Compound	Symmetry	Case	Functional	Remark	Result	measured
Ta₃Mo₂	R3̄m	-	r2SCAN	-	phonon contribution to the basal-plane electrical resistivity at 300 K 12.34 micro-ohm cm; phonon contribution to the c-axis resistivity at 300 K 13.02 micro-ohm cm; electron-phonon coupling parameter 0.408; average distance an electron travels between collisions at 300 K 8.961 nm	-
RbKAlF₅	Pmmm	applied [010]–[100] shear of +3%	r2SCAN	-	lowest optical phonon frequency at Γ (imaginary shown as negative) 73.79 cm^-1; mean clamped-ion dielectric constant 1.838; orientationally averaged refractive index in the long-wavelength limit 1.356	-
Mg4CdS5	P3m1	-	r2SCAN	signs depend on the cell's orientation	linear electro-optic coefficient r33 -0.88 pm/V; linear electro-optic coefficient r22 0.72 pm/V; linear electro-optic coefficient r13 -0.22 pm/V; linear electro-optic coefficient r51 -0.17 pm/V	-
glassy Al₂₉.₆Hf₉.₉O₅₃.₃N₇.₃	-	-	r2SCAN with HSE06's shift	a learned potential made the glass	calculated Tauc optical gap 4.909 eV; n (λ = 633 nm) 1.863	-
K₆Au₂IBr₃	C2	-	HSE06	-	atomic volume 40 A^3/atom	-
zinc-blende ZnS	F-43m	-	revPBE+D3	-	atomic volume 19 A^3/atom	volume 19.78 Å³/atom (diffraction)
Hf₃Co₈In	P3m1	-	r2SCAN	-	μ_0M_s 0.75 T; spin polarisation P(E_F) -59 %	-
Cs₄PbF₆	R3̄c	-	r2SCAN	-	atomic volume 25 A^3/atom	-
Sc6AuBi2	P-62m	-	r2SCAN	-	asymmetry parameter of the electric field gradient at Bi 0.00	-
Ta4W	I4/m	-	r2SCAN	-	unscreened Drude plasma frequency ħω_p 6.54 eV; smallest principal value of unscreened ħω_p 6.02 eV; solar-weighted absorptance of an optically thick sample 36 %; daylight transmission at 10 nm thickness 30 %; ⟨ε_2^inter⟩ (800–2500 nm) 33	-
Rb₃Ag₂F₉	P3̄m1	-	r2SCAN	-	distance between the nearest silver and fluorine atoms 2.02 Å; distance between the nearest rubidium and fluorine atoms 2.98 Å	-
BaRuInGa₂	P4/mmm	-	r2SCAN	-	g(E_F) 0.55 per eV per atom	-
HfS3 on GeH	-	-	r2SCAN+rVV10	unreliable, as it has next to no gap	interlayer binding energy 10.00 meV Å⁻²; interface spacing 2.598 Å; interfacial dipole step ΔV -0.04 eV	-
(112̄0) MgSn₃Ge₄Te₈ surface	R3m	-	r2SCAN+rVV10	-	γ_surf 0.4 J/m2	-
NaBr·2H₂O	P2₁/c	holes	HSE06 + spin-orbit coupling	The holes are so heavy that they may hop rather than move in bands, which the calculation assumes	Seebeck coefficient at 600 K and a carrier concentration of 1e+18 cm⁻³ 796 μV K⁻¹; Seebeck coefficient at 600 K and a carrier concentration of 1e+19 cm⁻³ 598 μV K⁻¹; Seebeck coefficient at 600 K and a carrier concentration of 1e+20 cm⁻³ 399 μV K⁻¹; Seebeck coefficient at 600 K and a carrier concentration of 1e+21 cm⁻³ 201 μV K⁻¹	-
Na₂Cr₂SiS₆	C2/m	-	r2SCAN	-	number of 3d electrons per chromium atom in filled states 4.7; occupied Cr 3d band center relative to the valence band maximum -1.80 eV; number of 3p electrons per silicon atom in filled states 2.2; number of 3p electrons per sulfur atom in filled states 4.8; occupied S 3p band center relative to the valence band maximum -2.58 eV	-
lanthanum ferrite perovskite	Pnma	T/K = 600	r2SCAN+U	-	50% thermal conductivity accumulation frequency 58 cm^-1; 90% thermal conductivity accumulation frequency 287 cm^-1	-
RaBi₂F₁₂	P1	-	HSE06	-	calculated E_g 4.7 eV	-
Ge3Te	P4/mmm	-	MACE-MPA-0 (machine-learned potential)	without LO-TO splitting	highest optical phonon frequency at Γ 120 cm^-1	-
Al₂(PO₄)(OH)₃	C2/m	-	r2SCAN	-	atomic volume 10 A^3/atom	-
NbVB₂	Amm2	-	r2SCAN	-	bulk resistivity at room temperature 12 micro-ohm cm	-
hexagonal lanthanum oxide	-	(Zr_{La}–F_{O}) defect complex	PBE0	-	E_b (F_{O}¹⁺ + Zr_{La}¹⁺ → (F_{O}–Zr_{La})²⁺, positive if bound) 0.05 eV; E_b (F_{O}¹⁺ + Zr_{La}¹⁻ → (F_{O}–Zr_{La})⁰, positive if bound) 0.35 eV	-
IrNb9S20	P-1	-	r2SCAN+rVV10	-	average Bader volume per Ir atom 15.3 Å³; average Bader volume per Nb atom 12.2 Å³; average Bader volume per S atom 23.2 Å³	-
(010) FeTa₂S₆ surface	Cm	nonmagnetic calculation	r2SCAN	-	γ_surf 1.0 J/m2	-